HSE06 gives SrLa₂TiN₄ [Cmcm, no. 63] an electronic permittivity of 6.52, a refractive index of 2.55, a birefringence of 0.103, a reflectance below the gap of 0.191 and an electronic polarisability of 21.9 Å³ per formula unit.

r2SCAN+rVV10 gives PdAuBi₄ [I4/mcm, no. 140] a reflectance (450 nm) of 63 %, a reflectance (550 nm) of 64 %, a reflectance (633 nm) of 65 % and a reflectance (650 nm) of 65 %.

r2SCAN+rVV10 and r2SCAN predicts that AlAsO3 [R-3] has a mean longitudinal polar phonon of 94 meV.

r2SCAN predicts that NiAuSn [F4̄3m, no. 216] has a states at the Fermi level per eV per atom of its element (Ni 3d) of 0.63, a states at the Fermi level per eV per atom of its element (Au 5d) of 0.13, a states at the Fermi level per eV per atom of its element (Sn 5s) of 0.087 and a states at the Fermi level per eV per atom of its element (Sn 5p) of 0.46.

r2SCAN predicts that MoMn2P12 [C2/c] has an electronic permittivity of 19.6, an ionic permittivity of 6.51, a refractive index of 4.42, a birefringence of 0.108, a reflectance below the gap of 0.399 and an electronic polarisability of 44.6 Å³ per formula unit.

a hydrogen-like model (on r2SCAN's band mass) predicts that Ga on the Zn site in Zn₂VN₃ [Cmc2₁, no. 36] (remark: a hydrogen-like estimate) has a defect's donor level, below the conduction-band bottom of 0.04 eV and a defect's deepest level, from the nearer band edge of 0.04 eV.

LDA predicts that Ge3Bi2Te6 [R3m] has a density of states within about 0.4 eV of the Fermi level of 0.233 states/eV per atom.

SCAN0 gives cesium tetrahydridoborate [F4̄3m, no. 216] a calculated smallest direct gap of 7.831 eV.

r2SCAN predicts that ScAgZn₁₄ [Amm2, no. 38] has an interband ε2 (0.5 eV) of 178, an interband ε2 (0.75 eV) of 102, an interband ε2 (1 eV) of 66, an interband ε2 (1.25 eV) of 47, an interband ε2 (1.5 eV) of 39 and an interband ε2 (2 eV) of 30.

HSE06 with spin–orbit coupling gives n-type conduction in CaPd₂F₆ [C2/c, no. 15] a Seebeck coefficient at 900 K (doping 1e+18 per cm³) of -797 μV/K, a Seebeck coefficient at 900 K (doping 1e+19 per cm³) of -598 μV/K, a Seebeck coefficient at 900 K (doping 1e+20 per cm³) of -400 μV/K and a Seebeck coefficient at 900 K (doping 1e+21 per cm³) of -203 μV/K.

r2SCAN predicts that Ti₅Ta₅P₆ [Amm2, no. 38] has a permittivity at 633 nm (ε1) of 0.58 and a permittivity at 633 nm (ε2) of 27.

HSE06 predicts that Ag₉Ge₂O₈I [C2/m, no. 12] has a calculated least direct gap of 0.89 eV, a calculated band gap with spin-orbit coupling of 0.48 eV and a calculated least direct gap with spin-orbit coupling of 0.84 eV.

r2SCAN gives DyCuAl [P6̄2m, no. 189] a resistivity at 300 K (a) of 42 μΩ cm and a resistivity at 300 K (c) of 29 μΩ cm.

r2SCAN+rVV10 predicts that double perovskite Cs₂AgAuCl₆ [I4/mmm, no. 139] has a bulk modulus of 23 GPa.

TM predicts that ordered Cs₂.₅K₀.₅Sb₀.₅As₀.₅ [P3m1, no. 156] (2 + 2 superlattice) (remark: doubtful: it includes the strain energy of another functional's geometry) has an energy of formation of -0.4 eV/atom.

r2SCAN gives the (11-20) surface of Zr6SnBi2 [P-62m] (ending in 2 Zr over SnBi2) a work function of 3.3 eV.

r2SCAN predicts that Pd₅CuBi₂ [Pmma, no. 51] has an electrons per atom (filled shells, Bi 6p) of 3.1 and a band centre from the Fermi level (filled shells, Bi 6p) of -4.23 eV.

a fit to the RPA's screening (on r2SCAN's bands) gives Hf₃O₃N₂ [Cmcm, no. 63] an inverse range of the screening of 1.39 Å⁻¹.

r2SCAN predicts that CsCuGeF6 [C2] has a mean electron mass of 0.70 m_e.

r2SCAN+rVV10 gives HgCdGeSe₄ [I4̄, no. 82] an energy above hull of 0.0 meV/atom, a cohesive energy of 2.84 eV/atom, a density of 6.31 g/cm³ and a formation energy with spin-orbit coupling of -0.423 eV/atom.

r2SCAN gives Sc2RhGa8 [P4/mmm] a field gradient Vzz (Sc) of -0.44 ×10²¹ V/m², a field gradient's asymmetry (Sc) of 0.00, a quadrupole coupling size (Sc) of 2.32 MHz, a highest NQR line (Sc) of 0.496 MHz, a field gradient Vzz (Rh) of 0.53 ×10²¹ V/m² and a field gradient's asymmetry (Rh) of 0.00.

As measured, Zr2S3 (phase not stated) has a density of 4.29 g/cm³. r2SCAN predicts that Zr₂S₃ [P2₁/m, no. 11] has a shear modulus of 36.6 GPa, a Young's modulus of 92.2 GPa, a Poisson ratio of 0.26, a density of 4.35 g/cm³, a hydrostatic bulk modulus of 59.9 GPa and a universal anisotropy index of 1.4.

r2SCAN+rVV10 shifted to the HSE06 gap gives K₂LiBaBr₅ [Cmc2₁, no. 36] an onset of direct absorption at 1 per μm of 5.55 eV, a calculated onset above band gap of 0.08 eV, an onset of direct absorption at 10 per μm of 6.26 eV, a direct absorption at 589 nm of 0.00 per μm and an efficiency of an ideal solar cell 0.5 μm thick by direct absorption of 0.0 %.

r2SCAN predicts that Nd₂CdGe₂ [P4/mbm, no. 127] has a mean interband ε2 from 800 to 2500 nm of 18.

r2SCAN predicts that LaCu₄P₂ [R3̄m, no. 166] has a states at the Fermi level of 0.17 per eV per atom.

r2SCAN predicts that AlVMoO₇ [Pnma, no. 62] has an electron mass (along b) of 1.7 m_e.

Measurements on Cs2AgInCl6 (Fm-3m) find a volume of 28.68 Å³/atom (213 K, diffraction). HSE06 gives caesium silver indium chloride double perovskite a volume of 30 Å³/atom.

MACE-MPA-0 (machine-learned potential) gives Ti2Ru3BiSb [R3m] (1 + 1 superlattice) a bulk modulus of 196 GPa.

r2SCAN predicts that SrMg2AuSi [I4mm] has a calculated band gap with spin-orbit coupling of 0.00 eV.

r2SCAN predicts that BaFeGeO₆ [P312, no. 149] (on the lattice of BaRuGeO6) has a net moment of 0.2 μB/atom.

Experiment gives LiTaO3 (R3c) a bulk modulus of 125.9 GPa (single crystal, 298 K, constant E, Reuss value from measured single-crystal elastic constants). r2SCAN predicts that lithium metatantalate [Pnma, no. 62] has a bulk modulus of 88 GPa.

MACE-MPA-0 (machine-learned potential) predicts that MgLaYO₄ [Aem2, no. 39] has a lowest optical phonon at the zone centre (negative if imaginary) of -137.4 cm⁻¹.